Values from experiment

[lab-measured] RuSe2 (pyrite, Pa-3, Z = 4): unit cell volume = 207.6 Å³
[lab-measured] TmNiIn (Fe2P type, P-62m, 9 atoms per cell): unit cell volume = 176.9 Å³
[lab-measured] MgO (face-centered cubic, Fm-3m, Z = 4, single crystal): unit cell volume = 74.62 Å³
[lab-measured] Ni (hcp, P63/mmc, 2 atoms per cell, 298 K): unit cell volume = 21.82 Å³
[lab-measured] Cs2SeO4 (Pnma, 28 atoms per cell, diffraction): unit cell volume = 604.3 Å³
[lab-measured] ScTeO3F (Pnna, Z = 8, 293 K, diffraction): unit cell volume = 700.6 Å³
[lab-measured] InP (F-43m, 8 atoms per cell, 300 K): unit cell volume = 202.1 Å³
[lab-measured] Pu2Co (P-62m, Z = 3, X-ray diffraction): unit cell volume = 189.2 Å³
[lab-measured] Pt5GaP (tetragonal, P4/mmm, 7 atoms per cell): unit cell volume = 101 Å³
[lab-measured] Ta2Co (I4/mcm, Z = 4, diffraction): unit cell volume = 185.9 Å³
[lab-measured] Zr5Al3 (Mn5Si3 type, P63/mcm, 16 atoms per cell): unit cell volume = 330.7 Å³
[lab-measured] HBr (Cmc21, Z = 4, diffraction): unit cell volume = 186.9 Å³
[lab-measured] PbMoO4 (I41/a, Z = 4, powder, X-ray diffraction): unit cell volume = 357.9 Å³
[lab-measured] KMnF3 (cubic, Pm-3m, 5 atoms per cell, single crystal, 192.4 K, X-ray Bond technique): unit cell volume = 73.15 Å³
[lab-measured] Sr2Sb (I4/mmm, 12 atoms per cell, diffraction): unit cell volume = 435.5 Å³
[lab-measured] U2Ni2Sn (Mo2FeB2 type, P4/mbm, Z = 2, powder, X-ray diffraction): unit cell volume = 190.7 Å³